According to r²SCAN, a-Zr-B-Ir-Si (25 at.% B, 14 at.% Ir and 5 at.% Si, balance Zr) (remark: a learned potential made the glass) has a N(E_F) of 0.63 per eV per atom and a bare electronic specific heat coefficient of 1.8 ×10⁻⁴ k_B/K per atom.
At the r²SCAN level, Pt₂AuS₄ (space group P2/m, monoclinic) shows a phonon contribution to the entropy (T = 50 K) of 32.2 J/(mol K), a phonon contribution to the entropy (T = 100 K) of 75.6 J/(mol K), a phonon contribution to the entropy (T = 200 K) of 154.0 J/(mol K), a phonon contribution to the entropy (T = 298 K) of 213.5 J/(mol K), a phonon contribution to the entropy (T = 600 K) of 327.6 J/(mol K) and a phonon contribution to the entropy (T = 1000 K) of 415.1 J/(mol K).
At the PBEsol+DMFT level, Ti₃S₃Se₂Te (space group R3, rhombohedral) shows an electronic specific heat coefficient of 6.102 mJ/(mol K²).
At the r²SCAN level, Ag6CrSiO8 (space group I41/amd) shows a phonon contribution to the entropy (T = 50 K) of 69 J/(mol K), a phonon contribution to the entropy (T = 100 K) of 173 J/(mol K), a phonon contribution to the entropy (T = 200 K) of 334 J/(mol K), a phonon contribution to the entropy (T = 298 K) of 453 J/(mol K), a phonon contribution to the entropy (T = 600 K) of 694 J/(mol K) and a phonon contribution to the entropy (T = 1000 K) of 890 J/(mol K).
At the r²SCAN+U+rVV10 level, CsPb2MnBr8 (space group P-1) shows a distance to the convex hull of 46 meV per atom, a N(E_F) of 0.17 per eV per atom, a bare Sommerfeld coefficient of 4.8 mJ/(mol K²), a theoretical density of 5.21 g/cc and a SOC-corrected formation energy of -1.119 eV/atom.
At the r²SCAN, quasi-harmonic to first order, at constant pressure, with the electrons' part, if any level, HfTe₄ (space group P4/mcc, tetragonal) shows a r2SCAN isobaric heat capacity at 300 K of 123.5 J/(mol K).
According to r²SCAN, Mn12Ge4N3 (space group P4/m) has a distance to the convex hull of 7 meV per atom, an atomization energy per atom of 3.95 eV/atom, a N(E_F) of 0.52 per eV per atom, a bare Sommerfeld coefficient of 23.6 mJ/(mol K²) and a theoretical density of 6.55 g/cc.
According to r²SCAN, MoO₃ (space group R3c, rhombohedral) has a Cv (T = 50 K) of 10.8 J/(mol K), a Cv (T = 100 K) of 30.0 J/(mol K), a Cv (T = 200 K) of 57.6 J/(mol K), a Cv (T = 298 K) of 72.0 J/(mol K), a Cv (T = 600 K) of 90.0 J/(mol K) and a Cv (T = 1000 K) of 96.0 J/(mol K). As measured, MoO3 (Pnma) has a heat capacity of 75 J/(mol K) (298.15 K, evaluated compilation).
At the PBEsol+DMFT level, NbAu₄ (space group I4/m, tetragonal) (-1.6% strain applied along the [001] axis) shows an electronic specific heat coefficient of 16.445 mJ/(mol K²).
At the r²SCAN level, CaPdAu11 (space group C2/m) shows a distance to the convex hull of 28 meV per atom, an atomization energy per atom of 3.58 eV/atom, a N(E_F) of 0.27 per eV per atom, a bare Sommerfeld coefficient of 8.3 mJ/(mol K²), a theoretical density of 15.6 g/cc and a SOC-corrected formation energy of -0.210 eV/atom.
According to r²SCAN, KGaP₄O₁₂ (space group C2/m, monoclinic) has a Cv (T = 50 K) of 50 J/(mol K), a Cv (T = 100 K) of 121 J/(mol K), a Cv (T = 200 K) of 220 J/(mol K), a Cv (T = 298 K) of 283 J/(mol K), a Cv (T = 600 K) of 380 J/(mol K) and a Cv (T = 1000 K) of 419 J/(mol K).
According to r²SCAN, Mo₃Rh (space group Pm3̄n, cubic) has a frequency of the lowest Γ-point optical mode (negative values denote imaginary frequencies) of 99.61 cm^-1, an average linear CTE at 300 K of 7.511 ppm/°C, a Grüneisen constant γ at 300 K of 2.362, a heat capacity C_p at 300 K of 99.60 J/(mol K) and an entropy at 298.15 K of 141.52 J/(mol K).
According to r²SCAN, Y₂AuZn (space group P4/mmm, tetragonal) has a distance to the convex hull of 16 meV per atom, an atomization energy per atom of 3.94 eV/atom, a N(E_F) of 0.58 per eV per atom, a bare Sommerfeld coefficient of 5.52 mJ/(mol K²), a theoretical density of 8.02 g/cc and a SOC-corrected formation energy of -0.674 eV/atom.
According to PBEsol+DMFT, Ti₂ZnN (space group R3̄m, rhombohedral) (+0.8% strain applied along the [11̄00] axis) has an electronic specific heat coefficient of 8.468 mJ/(mol K²).
According to r²SCAN, CoRh₆Zn (space group C2/m, monoclinic) has a distance to the convex hull of 26 meV per atom, an atomization energy per atom of 4.94 eV/atom, a N(E_F) of 0.81 per eV per atom, a bare Sommerfeld coefficient of 15.28 mJ/(mol K²) and a theoretical density of 11.49 g/cc.
According to r²SCAN, Th₃In₅ (space group Cmcm, orthorhombic) has a distance to the convex hull of 0.0 meV per atom, an atomization energy per atom of 4.22 eV/atom, a N(E_F) of 0.48 per eV per atom, a bare Sommerfeld coefficient of 8.96 mJ/(mol K²), a theoretical density of 9.49 g/cc and a SOC-corrected formation energy of -0.501 eV/atom.
According to r²SCAN, Gd₃AlO (space group Pm3̄m, cubic) has a distance to the convex hull of 20 meV per atom, an atomization energy per atom of 5.13 eV/atom, a N(E_F) of 0.36 per eV per atom, a bare Sommerfeld coefficient of 4.30 mJ/(mol K²) and a theoretical density of 7.82 g/cc.
According to r²SCAN, harmonic, TaW₂B (space group I4₁/amd, tetragonal) has a phonon entropy at 298 K calculated with r2SCAN of 100.8 J/(mol K), a highest Γ-point phonon frequency without LO-TO splitting (r2SCAN) of 619 cm^-1, a max. imag. phonon freq. (r2SCAN, listed as negative, 0 if none) of 0 cm^-1, a r2SCAN wavenumber of the lowest Γ-point optical phonon (negative when imaginary) of 50 cm^-1, a r²SCAN mean phonon frequency of 272 cm^-1 and a r2SCAN zero-point vibrational energy of 50.6 meV per atom.
According to PBEsol+DMFT, W₃VCN (space group Imm2, orthorhombic) has an electronic specific heat coefficient of 6.186 mJ/(mol K²).
According to r²SCAN, Zr2CoNi (space group P-1) has a distance to the convex hull of 103 meV per atom, an atomization energy per atom of 5.47 eV/atom, a N(E_F) of 0.70 per eV per atom, a bare Sommerfeld coefficient of 6.56 mJ/(mol K²) and a theoretical density of 7.70 g/cc.
According to r²SCAN+rVV10, amorphous Ta72W28 oxide (remark: a learned potential made the glass) has a phonon contribution to the entropy at 300 K of 2.48 k_B per atom and a vibrational zero-point energy of 72.9 meV per atom.
At the r²SCAN level, W₄Al₁₁ (space group P1̄, triclinic) shows a distance to the convex hull of 64 meV per atom, an atomization energy per atom of 4.89 eV/atom, a N(E_F) of 0.31 per eV per atom, a bare Sommerfeld coefficient of 10.9 mJ/(mol K²), a theoretical density of 7.26 g/cc and a SOC-corrected formation energy of -0.124 eV/atom.
At the PBEsol+DMFT level, TiSnPtSe₆ (space group P312, trigonal) (under 8 GPa pressure) shows an electronic specific heat coefficient of 4.194 mJ/(mol K²).
According to PBEsol+DMFT, Ti₃Mn₂Fe (space group P4/mmm, tetragonal) (-3% (001) biaxial strain) has an electronic specific heat coefficient of 12.768 mJ/(mol K²).
At the PET-OMAD-S (machine-learned potential) level, HfTiB₄ (space group P6/mmm, hexagonal) shows an entropy at 298.15 K of 73.56 J/(mol K).
According to r²SCAN, NbRu₅Si₄ (space group P4/mmm, tetragonal) has a distance to the convex hull of 20 meV per atom, an atomization energy per atom of 6.27 eV/atom, a N(E_F) of 0.35 per eV per atom, a bare Sommerfeld coefficient of 8.3 mJ/(mol K²) and a theoretical density of 9.07 g/cc.
According to r²SCAN, CaPtSn (space group Pnma, orthorhombic) has a distance to the convex hull of 0.0 meV per atom, an atomization energy per atom of 4.68 eV/atom, a N(E_F) of 0.38 per eV per atom, a bare Sommerfeld coefficient of 2.67 mJ/(mol K²), a theoretical density of 8.75 g/cc and a SOC-corrected formation energy of -0.979 eV/atom.
According to r²SCAN, Ti₄C₂SbP (space group P6̄m2, hexagonal) has a distance to the convex hull of 43 meV per atom, an atomization energy per atom of 5.94 eV/atom, a N(E_F) of 0.55 per eV per atom, a bare Sommerfeld coefficient of 10.40 mJ/(mol K²), a theoretical density of 5.57 g/cc and a SOC-corrected formation energy of -0.954 eV/atom.
At the r²SCAN+U level, Ga₂VO₄ (space group Imma, orthorhombic) shows a distance to the convex hull of 49 meV per atom, a N(E_F) of 0.04 per eV per atom, a bare Sommerfeld coefficient of 0.70 mJ/(mol K²) and a theoretical density of 5.78 g/cc.
According to PBEsol+DMFT, MoRhCo₆ (space group P4/mmm, tetragonal) has an electronic specific heat coefficient of 67.728 mJ/(mol K²).
According to r²SCAN, Cu₄NiS₄ (space group I4̄2m, tetragonal) has a distance to the convex hull of 35 meV per atom, an atomization energy per atom of 3.85 eV/atom, a N(E_F) of 0.60 per eV per atom, a bare Sommerfeld coefficient of 12.78 mJ/(mol K²) and a theoretical density of 5.02 g/cc.
According to PBEsol+DMFT, Ni₃P (space group Cmcm, orthorhombic) has an electronic specific heat coefficient of 4.960 mJ/(mol K²). Experimentally, Ni3P (I-4) has a Sommerfeld coefficient of 5.76 mJ/(mol K²) (single crystal).